According to r²SCAN+U, VO (Cmcm) has a G of 108 GPa and a Young's modulus (Y) of 272 GPa. According to r²SCAN+U, monoclinic LuNiO3 has a G of 92 GPa and a Young's modulus (Y) of 239 GPa. According to DFT-r2SCAN, LaMgRh4 (F-43m) has a G of 40.3 GPa, a Young's modulus (Y) of 111 GPa, a Poisson ratio (ν) of 0.38, a mass density of 9.06 g/cm³, a hydrostatic bulk modulus of 151 GPa and a universal anisotropy index A^U of 0.47. At the r²SCAN+rVV10 level, Sr3AlP3 (Cmce) shows a G of 29 GPa and a Young's modulus (Y) of 74 GPa. According to DFT-r2SCAN, NbV2B4 (Immm) has a G of 232 GPa, a Young's modulus (Y) of 549 GPa, a Poisson ratio (ν) of 0.19, a mass density of 6.19 g/cm³, a hydrostatic bulk modulus of 290 GPa and a universal anisotropy index A^U of 0.10. At the DFT-r2SCAN level, LaCoBN (P4/nmm) shows a G of 78 GPa and a Young's modulus (Y) of 204 GPa. According to r²SCAN+rVV10, C18H24K2O8S2 (P-1) has a G of 8.1 GPa, a Young's modulus (Y) of 21.1 GPa, a Poisson ratio (ν) of 0.30, a mass density of 1.63 g/cm³, a hydrostatic bulk modulus of 15.7 GPa and a universal anisotropy index A^U of 2.7. According to DFT-r2SCAN, PrIr2B2 (Fddd) has a G of 59.1 GPa, a Young's modulus (Y) of 162 GPa, a Poisson ratio (ν) of 0.37, a mass density of 12 g/cm³, a hydrostatic bulk modulus of 202 GPa and a universal anisotropy index A^U of 1.5. According to DFT-r2SCAN, MoRh5 (P-62m) has a G of 128 GPa, a Young's modulus (Y) of 335 GPa, a Poisson ratio (ν) of 0.31, a mass density of 12.1 g/cm³, a hydrostatic bulk modulus of 291 GPa and a universal anisotropy index A^U of 0.24. According to DFT-r2SCAN, MnFeB3 (Cmcm) has a G of 170 GPa, a Young's modulus (Y) of 408 GPa, a Poisson ratio (ν) of 0.20, a mass density of 6.04 g/cm³, a hydrostatic bulk modulus of 219 GPa and a universal anisotropy index A^U of 0.18. At the DFT-r2SCAN level, La6NiGe2S14 (P3) shows a G of 32.5 GPa, a Young's modulus (Y) of 83.2 GPa, a Poisson ratio (ν) of 0.28, a mass density of 4.56 g/cm³, a hydrostatic bulk modulus of 63.1 GPa and a universal anisotropy index A^U of 0.11. In experiments on La6NiGe2S14 (hexagonal, P63), the density is 4.626 g/cm³ (X-ray). At the r²SCAN+U level, Cs4V2O7 (C2/m) shows a G of 15 GPa and a Young's modulus (Y) of 39 GPa. At the DFT-r2SCAN level, W3Be4B4 (Immm) shows a G of 197 GPa and a Young's modulus (Y) of 475 GPa. According to DFT-r2SCAN, Ta2Pt3S8 (Pbam) has a G of 24.8 GPa, a Young's modulus (Y) of 59.8 GPa, a Poisson ratio (ν) of 0.21, a mass density of 7.44 g/cm³, a hydrostatic bulk modulus of 29.1 GPa and a universal anisotropy index A^U of 2.3. According to DFT-r2SCAN, hcp Au has a G of 23.5 GPa, a Young's modulus (Y) of 67.0 GPa, a Poisson ratio (ν) of 0.43, a mass density of 18.6 g/cm³, a hydrostatic bulk modulus of 152 GPa and a universal anisotropy index A^U of 0.53. In the lab, Au (Fm-3m) shows a Young's modulus of 79 GPa, a Poisson's ratio of 0.41 (polycrystalline average) and a density of 19.32 g/cm³ (cast). In the lab, Au (fcc, Fm-3m) shows a shear modulus of 28 GPa (293 K) and a bulk modulus of 167 GPa (commercial purity). At the DFT-r2SCAN level, Y2CoSn6 (Cmmm) shows a G of 44 GPa and a Young's modulus (Y) of 110 GPa. At the r²SCAN+D3 level, SbSiTe3 (R-3) shows a G of 14 GPa and a Young's modulus (Y) of 35 GPa. According to DFT-r2SCAN, TiW2Si6 (C222) has a G of 162 GPa and a Young's modulus (Y) of 385 GPa. At the DFT-r2SCAN level, MnFe3Si4 (R3) shows a G of 115 GPa, a Young's modulus (Y) of 292 GPa, a Poisson ratio (ν) of 0.27, a mass density of 6.25 g/cm³, a hydrostatic bulk modulus of 210 GPa and a universal anisotropy index A^U of 0.03. At the r²SCAN+rVV10 level, Cs3MnZr7Cl20 (R-3c) shows a G of 13.6 GPa, a Young's modulus (Y) of 33.7 GPa, a Poisson ratio (ν) of 0.24, a mass density of 3.61 g/cm³, a hydrostatic bulk modulus of 21.6 GPa and a universal anisotropy index A^U of 0.22. According to DFT-r2SCAN, NaYSiO4 (Pnma) has a G of 53.6 GPa, a Young's modulus (Y) of 137 GPa, a Poisson ratio (ν) of 0.28, a mass density of 3.70 g/cm³, a hydrostatic bulk modulus of 104 GPa and a universal anisotropy index A^U of 0.02. According to r²SCAN+rVV10, (H3O)Br·H2O (P2_1/c) has a G of 7.1 GPa, a Young's modulus (Y) of 18.7 GPa, a Poisson ratio (ν) of 0.32, a mass density of 2.29 g/cm³, a hydrostatic bulk modulus of 16.4 GPa and a universal anisotropy index A^U of 0.61. When it is measured, the density is 2.11 g/cm³ (solid, 258 K). According to DFT-r2SCAN, NbCoGa5 (P4/mmm) has a G of 55.6 GPa and a Young's modulus (Y) of 147 GPa. At the r²SCAN+rVV10 level, FeOCl-type TiNI shows a G of 33 GPa and a Young's modulus (Y) of 81 GPa. At the r²SCAN+rVV10 level, Bi2MgSe4 (R-3m) shows a G of 22.0 GPa, a Young's modulus (Y) of 55.2 GPa, a Poisson ratio (ν) of 0.25, a mass density of 6.74 g/cm³, a hydrostatic bulk modulus of 34.5 GPa and a universal anisotropy index A^U of 0.92. At the r²SCAN+rVV10 level, La3BiO (Pm-3m) shows a G of 29 GPa and a Young's modulus (Y) of 77 GPa. According to DFT-r2SCAN, LaNi2Al (Pmmn) has a G of 22.0 GPa, a Young's modulus (Y) of 60.7 GPa, a Poisson ratio (ν) of 0.38, a mass density of 6.36 g/cm³, a hydrostatic bulk modulus of 83.0 GPa and a universal anisotropy index A^U of 7.6. At the DFT-r2SCAN level, Hf2RhCu (P4/mmm) shows a G of 47.5 GPa, a Young's modulus (Y) of 130 GPa, a Poisson ratio (ν) of 0.37, a mass density of 12.8 g/cm³, a hydrostatic bulk modulus of 165 GPa and a universal anisotropy index A^U of 0.50. At the DFT-r2SCAN level, scheelite-type CaMoO4 shows a G of 41 GPa and a Young's modulus (Y) of 105 GPa. As measured, it has a shear modulus of 40 GPa (tetragonal, single crystal, 298 K, Hill average of single-crystal constants, adiabatic, ultrasonic pulse) and a Young's modulus of 103 GPa. According to DFT-r2SCAN, CaCuIn (P-62m) has a G of 28.4 GPa, a Young's modulus (Y) of 72.8 GPa, a Poisson ratio (ν) of 0.28, a mass density of 5.50 g/cm³, a hydrostatic bulk modulus of 55.6 GPa and a universal anisotropy index A^U of 0.80. At the DFT-r2SCAN level, NaLa2RuO6 (P21/c) shows a G of 55 GPa and a Young's modulus (Y) of 143 GPa. According to DFT-r2SCAN, HfPt5Si (P4/mmm) has a G of 99 GPa and a Young's modulus (Y) of 259 GPa.